Task: estimate the r2SCAN result for Sc4FeSb (C2/c).
Answer: calculated band gap 0.00 eV

Task: estimate the r²SCANh result for Cu₂BaGeS₄ (P3₁21) (r2SCAN-optimized structure).
Answer: calculated band gap 2.18 eV
Experimentally, it has a band gap of 2.47 eV (powder).